Simulation summary

Formula	Space group	System	observed	Theory	Cell volume per atom [Å³ per atom]
Ta0.222Nb0.778Ge2	P6222	random substitutional alloy	-	r2SCAN	16.1
V2TiB6	P6/mmm	-	-	r2SCAN	8.0
Au2MgSrGe2	P-3m1	-	-	SCAN	20.6
Al4Ge3SiSe4	P3m1	-	-	r2SCAN+rVV10	24.0
CaCoIrGe2	I-4m2	-	-	r2SCAN	17.1
Np3ZnRb2O12	C2/m	-	-	r2SCAN+U	17.3
Ca2BN2Cl	R-3m	-	Ca2BN2Cl (Pnma): volume = 16.94 Å³/atom (diffraction)	LDA	16.5
AuPdZrYBa	I4/mmm	-	-	r2SCAN	29.6